r2SCAN predicts that Rh3MnTi2 (space group Cmmm, No. 65) has a Ti local moment of -0.08 Bohr magnetons and a Mn local moment of 3.95 Bohr magnetons.
r2SCAN gives Co2EuP2 (space group I4/mmm, No. 139) a mean ε2 over 800–2500 nm (interband only, no Drude term) of 29.
HSE06 gives the B-type AlP3O9 (010) surface (space group P2_1/c, No. 14) (outermost layer O, subsurface PO3, from the bulk band edges) a valence band maximum below the vacuum level of 10.63 eV.
r2SCAN+U+rVV10 predicts that MoHg3F6 (space group C2/m, No. 12) has a magnetization M of 0.10 Bohr magnetons per atom.
r2SCAN+D3(BJ) gives ZnSb2S (space group R3m, No. 160) a lowest q = 0 optical phonon frequency ν_opt (minus sign if imaginary) of 38.65 cm^-1.
r2SCAN predicts that Ga2Nb4N (space group Pbam, No. 55) has a free-carrier plasma frequency of 2.91 eV, a vF,rms of 3.51 ×10⁵ m/s, a bulk resistivity × electron mean free path of 21.5 ×10⁻¹⁶ Ω m², a minimum plasma frequency of 1.88 eV, a largest intraband plasma frequency of 4.22 eV and a resistivity–mean free path product along the best axis of 10.6 ×10⁻¹⁶ Ω m².
r2SCAN with HSE06 band edges predicts that substitutional nitrogen on the sulfur site in ZnCu2GeSe2S2 (space group Pmn2_1, No. 31) (Wyckoff position 2a at (0, 0.34, 0.11), chemical potentials most favourable to the defect) has a formation energy with the Fermi level at midgap of 2.28 eV.
r2SCAN predicts that Cr4InCuS8 (space group F-43m, No. 216) (calculated at 600 K) has an ω at 50% κph accumulation (100 nm grains) of 68 cm^-1 and an ω at 90% κph accumulation (100 nm grains) of 168 cm^-1.
r2SCAN+rVV10 predicts that I4/mmm WSi2(001) on P63/mmc Ru(0001) has a separation work of 4.89 J m-2, a closest atomic contact across the interface of 2.29 Å and a contact potential Vc of -0.557 eV.
HSE06 gives Mo3AlMgLiO12 (space group R-3, No. 148) a theoretical VBM–CBM gap of 5.50 eV.
r2SCAN predicts that GaTa3Si (space group Cmmm, No. 65) has a reflectivity at 450 nm of 47 %, a reflectivity at 550 nm of 51 %, a reflectivity at 633 nm of 52 % and a reflectivity at 650 nm of 52 %.
PBEsol gives Cu2CsBr3 (space group Cmcm, No. 63) a unit cell dimension a of 10.39 Å, a unit cell dimension b of 12.76 Å, a unit cell dimension c of 5.240 Å, a density of 4.782 g/cm3 and a mean nearest-neighbour distance of 2.618 Å. As measured, it has a = 9.871, b = 12.348, c = 5.813 Å (diffraction, on the paper's own axes).